Computed values

formula & symmetry & system & theory & remark & result & experiment \\
\hline
PuUK₂S₆ & P2₁/c & - & r2SCAN+rVV10 & - & μ0M 0.18 T & - \\
GaN & R3m & under biaxial strain of -0.8% in the (0001) plane & PET-MAD-S 1.6 (machine-learned potential) & - & volume per atom 11.2 Å3/atom & unstrained GaN (P63mc): volume 11.52 Å³/atom (diffraction) \\
Sc₂TeO₆ & P321 & - & r2SCAN meta-GGA & - & mh* (ab plane) 10 mₑ; hole effective mass along the c axis 12 mₑ & - \\
PtRhFe₂ & P4/mmm & - & r2SCAN meta-GGA & - & NN Fe–Pt separation 2.63 angstrom; NN Fe–Rh separation 2.63 angstrom & - \\
MgCuO2 & Cmme & - & r2SCAN meta-GGA & - & theoretical band gap 0.00 eV & - \\
cotunnite HfO2 & Pnma & +3% biaxial strain in the (001) plane & DFT (PBEsol) & - & theoretical Eg^dir 3.371 eV & unstrained HfO2 (monoclinic, P21/c): smallest direct gap 5.61 eV (powder, 300 K, diffuse reflectance) \\
LaMg2PN4 & I-42m & - & PBEsol ΔSCF, scaled to measurement & - & predicted lowest Ce³⁺ 4f → 5d excitation energy 2.52 eV & - \\
Hf₂La₂O₇ pyrochlore & - & oxygen-site nitrogen (N_O), Wyckoff 8a (0.12, 0.12, 0.12), at the chemical potential limit that most favors the defect & r2SCAN with HSE06 band edges & - & defect formation energy ΔHD,q (q = -1, EF = EV) 3.94 eV & - \\
Sn₂AlGa₂RhSc₃ & Amm2 & - & r2SCAN meta-GGA & - & occupation n_5p per Sn atom 3.1; occupied Sn 5p band centre relative to EF -3.24 eV & - \\
Rh₂Cr₂N & R3̄m & - & r2SCAN meta-GGA & - & compression modulus 213 GPa & - \\
Al₄GaZn & P2₁/m & - & r2SCAN meta-GGA & - & stiffness coefficient c46 -3.9 GPa & - \\
Cd3SeS2 & Fdd2 & - & HSE06 hybrid DFT & - & B (HSE06) 56 GPa; shear modulus calculated with the HSE06 hybrid functional 18 GPa; Young's modulus E from the HSE06 hybrid functional 49 GPa & - \\
C₂₄H₃₀Cd₂N₂O₁₀ & P1̄ & - & r2SCAN+rVV10 & - & rigidity modulus 8.0 GPa; E-modulus 21.2 GPa; Poisson's ratio ν 0.32; volumetric mass density 2.02 g/cm3; K 18.1 GPa; universal anisotropy factor AU 1.2 & - \\
Ti₂Zr₃Si₃ & Cmcm & under biaxial strain of -1% in the (100) plane & r2SCAN meta-GGA & - & first-shell Zr bond distance (max.) 3.052 angstrom & - \\
La2N & P-3m1 & - & SevenNet-l3i5 (machine-learned potential) & doubtful: it relaxed to a cell whose proportions differ from the given one's by over 8% & arithmetic mean of the Voigt and Reuss shear moduli 9.13 GPa; Hill-averaged Young's modulus 25.71 GPa; elastic constant C11 70.20 GPa; elastic constant C12 54.11 GPa; elastic constant C13 29.55 GPa; elastic constant C33 59.63 GPa & - \\
ZrHf₂Ba₃O₉ & P3̄m1 & for T = 600 K & r2SCAN meta-GGA & - & a-axis lattice thermal conductivity 3.0 W/m-K; phonon thermal conductivity along b 3.0 W/m-K; c-axis lattice thermal conductivity 2.9 W/m-K & - \\
SrCa5Sb4 & C2/m & - & r2SCAN+rVV10 & has imaginary modes & largest imaginary phonon frequency -41 cm^-1; largest phonon frequency in the Brillouin zone 233 cm^-1; maximum longitudinal phonon frequency at the Gamma point 233 cm^-1 & - \\
Ba4H4At3I & I4mm & - & optB88-vdW & - & volume per atom 30.9 Å3/atom & - \\
B2 RuTi & Pm3̄m & - & HSEsol & - & theoretical band gap 0.00 eV & band gap 0 eV (B2, a metal, no gap) \\
C₈H₁₄N₂O₉Sr & C2/c & - & HSE06 hybrid DFT & - & theoretical band gap 6.04 eV & - \\
CaZnOS & P63mc & - & GW (G0W0 from r2SCAN) & - & theoretical band gap 4.56 eV & optical gap 4.5 eV (the peak of the host exciton's band, not its onset, at 10 K, by luminescence excitation spectroscopy, on a powder) \\
ordered Mg₀.₂₅Zn₀.₇₅Co & P4/mmm & - & r2SCAN meta-GGA & - & formation energy 0.06 eV atom⁻¹ & - \\
GaCr₂N MAX phase & - & - & r2SCAN meta-GGA & - & NN Cr–N separation 2.03 angstrom; NN Cr–Ga separation 2.66 angstrom & - \\
YPSe₂S₂ & P1̄ & electrons & r2SCAN+SOC & - & thermoelectric power at 900 K and a carrier density of 1e+18 cm⁻³ -694 uV/K; thermoelectric power at 900 K and a carrier density of 1e+19 cm⁻³ -496 uV/K; thermoelectric power at 900 K and a carrier density of 1e+20 cm⁻³ -300 uV/K; thermoelectric power at 900 K and a carrier density of 1e+21 cm⁻³ -120 uV/K & - \\
RbMnF₄·H₂O & C2/c & - & HSE06 hybrid DFT & - & theoretical Eg (direct) 3.80 eV & - \\
ordered CdTe₀.₅S₀.₅ & R3m & electrons & r2SCAN+SOC & The undoped crystal's own electrons and holes change the coefficient by 10 μV/K or more up to 10¹⁸ per cm³ at 600 K and up to 10¹⁹ at 900 K, and the second set's often at heavier doping and lower temperature too. Those values hang on the gap, and on giving electrons and holes the same relaxation time. r2SCAN usually makes a gap too narrow. HSE06 gives these bands a gap of 0.59 eV & thermoelectric power at 600 K and a carrier density of 1e+18 cm⁻³ -164 uV/K; thermoelectric power at 600 K and a carrier density of 1e+19 cm⁻³ -144 uV/K; thermoelectric power at 600 K and a carrier density of 1e+20 cm⁻³ -53 uV/K & - \\
WV₃Nb & C2/m & - & r2SCAN meta-GGA & - & N(EF) 1.20 per eV per atom & - \\
Cs2Ni3VF12 & R-3m & - & r2SCAN+U & - & formation energy -2.71 eV atom⁻¹ & - \\
Ba2Cu7(AsO4)6 & P-1 & - & HSE06 hybrid DFT & - & theoretical Eg (direct) 3.68 eV & - \\
Al₂PtFe & Fm3̄m & - & r2SCAN meta-GGA & - & abs. cross section per particle volume (small sphere in water, 400–700 nm) 21 μm²/μm³; abs. cross section per particle volume (small sphere in water, 700–1350 nm) 4.5 μm²/μm³ & - \\
Mn₂NaTe₄ & R3̄m & - & r2SCAN+rVV10 & - & theoretical band gap 0.00 eV & - \\
MnAs (101̄1) on top of ZrS₂ (0001) & - & - & r2SCAN+rVV10 & - & closest atomic contact across the interface 2.51 angstrom; dipole potential step across the interface -1.82 eV & - \\